Computed values

K3Sc(PO4)2 (P-3) | DFT-r2SCAN | electron effective mass for density of states calculations: 3.1 m_e | conduction band effective density of states Nc at 300 K: 1.3e+20 cm^-3 | gap to the next-higher conduction band: 0.10 eV | hole effective mass: 7.2 m_e | mh* (DOS): 18 m_e | effective density of states at the valence band edge at 300 K: 1.9e+21 cm^-3
La2ScAlO6 (P2_1/c), oxygen-site nitrogen, site 4e at 0.33 0.23 0.04 | r2SCAN with HSE06 band edges (remark: further charges may be stable) | number of singly occupied orbitals in the +3 charge state: 0.00 | number of singly occupied orbitals in the +2 charge state: 1 | number of singly occupied orbitals in the 0 charge state: 1 | number of singly occupied orbitals in the -1 charge state: 0.00
Ba3AgAu (P-1) | DFT-r2SCAN | principal EFG component Vzz at the Ag site: 4.88 ×10²¹ V/m² | electric field gradient asymmetry η at the silver nucleus: 0.12
PbTi2SnO6 (Amm2) | DFT-PBEsol | calculated min. direct gap: 1.165 eV
amorphous AlNO (atomic ratio Al:N:O = 42.9:14.3:42.9), nitrogen-site chlorine, mean over sites | DFT-HSE06 (remark: this method missed its lab check in oxides; a learned potential made the glass; only 1 of 6 sites gave a value) | vertical trap level above the valence band edge for q = 0 → -1: 5.49 eV | vertical transition level (0 → -1), depth below the conduction band minimum: -0.72 eV
ScTiPbN (P-3m1) | PBEsol+DMFT | long-time d-shell moment in the paramagnet (maximum over sites): 0.145 μ_B | instantaneous d-shell moment (maximum over sites): 1.572 μ_B | quasi-particle mass in units of the bare band mass: 1.135
SmCoIn5 (P4/mmm), (100) surface, a half layer of In termination above SmCoIn2 | DFT-r2SCAN | isotropic surface stress f (tensile positive): 1.7 N/m
C22H30FeO4 (P-1) | r2SCAN+rVV10 | stiffness matrix element C24: 1.6 GPa | stiffness matrix element C25: 0.0 GPa | stiffness matrix element C26: -4.3 GPa | stiffness matrix element C34: 3.3 GPa | stiffness matrix element C35: -2.6 GPa | stiffness matrix element C36: -0.1 GPa
C2H7ClN4O4S (P-1) | r2SCAN+rVV10 | average volume per atom: 10 Å3/atom [measured: volume = 11.04 Å³/atom (295 K, diffraction)]
AgCu2PS4 (Pmn2_1), +1.6% uniaxial strain along [010] | DFT-HSE06 | calculated electronic band gap: 2.4 eV
ZrCuSi (Pnma), pH: 7 | a Pourbaix diagram (r2SCAN, with tabulated energies of ions and oxides) | Pourbaix decomposition energy at pH 7 and 1.23 V: 6.39 eV per atom | fraction of non-O, non-H atoms dissolved or released as gas at pH 7 and 1.23 V: 0.00 % | PBR based on oxygen-containing solid products (pH 7, 1.23 V): 1.9
CaCu5-type lanthanum pentanickel (P6/mmm) | DFT-r2SCAN | lanthanum site moment: -0.08 μ_B
1T-tantalum diselenide, (0001) surface, Se termination above Ta | r2SCAN+rVV10 | workfunction: 4.8 eV [measured: TaSe2 (P63/mmc): work function = 5.5 eV (film, 4 layers, in-situ ultraviolet photoemission)]
MnFeSi8 (Cmmm) | AM05 | calculated electronic band gap: 0.0 eV
FeCo3B4 (Pmn2_1) | DFT-r2SCAN | magnetic moment: 0.0 μ_B/atom
CaPt3O6 (Cmmm), N on O's site, site 8p at 0.21 0.37 0, in the growth that favours it most | r2SCAN with HSE06 band edges (remark: further charges may be stable) | energy of formation for net charge 0 with the electron chemical potential at the VBM: 2.22 eV | energy of formation for net charge -1 with the electron chemical potential at the VBM: 2.82 eV
Nb2PdSi2 (Immm), +0.75% uniaxial strain along [100] | HSE12s | average volume per atom: 15 Å3/atom
film of Pt(111) on OsB2(110) | r2SCAN+rVV10 (remark: this method failed its lab check) | interfacial cleavage energy: 4.16 J/m2 | work of adhesion Wad (at most 2γ_metal): 4.16 J/m2 | equilibrium contact angle: 11 °
Hg2SnSiP4 (I-4), (112) surface | r2SCAN+rVV10 | surface energy σ: 0.8 J/m2
ZnGeAsP (I2_12_12_1) | HSE06 with spin–orbit coupling | thermopower S (undoped, a direction, 900 K): -182 uV/K | Seebeck tensor component Sbb at 900 K without doping: -184 uV/K | intrinsic Seebeck coefficient along the c axis at 900 K: -188 uV/K
delafossite AgScO2 | DFT-r2SCAN | slope of ω(P) for the highest-energy phonon: 5.9 cm-1/GPa | mode Grüneisen parameter of the highest-frequency phonon: 1.22 | minimum mode Grüneisen parameter γ_min (ω ≥ 50 cm-1): -0.9 | B: 133 GPa
KSr4(BO3)3 (Ama2) | DFT-r2SCAN | ΔE_hull: 0.0 meV/atom | atomization energy per atom: 6.06 eV per atom | crystallographic density Dx: 4.13 g/cm3 [measured: density = 4.143 g/cm³ (powder, X-ray density, X-ray diffraction)]
RbTbS2 (R-3m), (10-11) surface, a half layer of Rb termination above S | r2SCAN+rVV10 | surface energy σ: 0.7 J/m2
Ca3Al2As4 (C2/c) | DFT-r2SCAN | max. principal κL (300 K, BTE, r2SCAN): 2.31 W/m-K
Zn3SeS2 (Cc) | DFT-HSE06 | calculated electronic band gap: 3.1 eV
K4PbF6 (R-3c), Pb 4f7/2 core level | DFT-HSE06 | EB referred to the valence-band maximum (VBM): 135.26 eV
Lu6WO12 (R-3), lutetium-site zirconium | r2SCAN with HSE06 band edges (remark: further charges may be stable) | zero-phonon transition energy for hole capture by the q = 0 defect: 3.22 eV | dFC (hole capture, initial charge state 0): 0.94 eV | mean phonon energy Eph for capture of a hole by the 0 charge state: 69 meV | S (Huang–Rhys, lower bound) for h⁺ capture at q = 0: 13.7 | classical energy barrier for hole capture by multiphonon emission at charge 0: 1.37 eV | emission peak energy for radiative hole capture in charge state 0: 2.27 eV
GaAl4As3P2 (R3m) | DFT-PBEsol | min. optical phonon freq. at Γ (imag. as negative): 52.60 cm⁻¹ | average κL at 300 K: 36.91 W/m-K | basal-plane (⊥ c) lattice thermal conductivity at T = 300 K: 42.48 W/m-K | isotopically pure lattice thermal conductivity κ_pure at 300 K, averaged over x, y and z: 37.18 W/m-K
Pu2BrF4 (R-3m) | r2SCAN+U | ratio of absorption cross-section to particle volume for a small sphere suspended in water at wavelengths of 400 to 700 nm: 1.8 μm²/μm³ | ratio of absorption cross-section to particle volume for a small sphere suspended in water at wavelengths of 700 to 1350 nm: 0.34 μm²/μm³
C16H38I2N4O2 (P-1) | r2SCAN+rVV10 | abs(CQ) for I: 98.5 MHz | highest-frequency I NQR line: 27.6 MHz
GdHIBr (P63mc) | r2SCAN+rVV10 shifted to the HSE06 gap | E_onset (direct absorption, α = 1/μm): 4.29 eV | calculated absorption onset energy minus bandgap: 0.17 eV | E_onset (direct absorption, α = 10/μm): 4.89 eV | α_dir(589 nm): 0.00 per μm | ideal solar conversion efficiency of a 0.5 micron thick PV cell without phonon-assisted absorption: 0.0 %
Th5AsS4 (Immm) | DFT-r2SCAN | ratio of absorption cross-section to particle volume for a small sphere suspended in water at wavelengths of 400 to 700 nm: 41 μm²/μm³ | ratio of absorption cross-section to particle volume for a small sphere suspended in water at wavelengths of 700 to 1350 nm: 3.6 μm²/μm³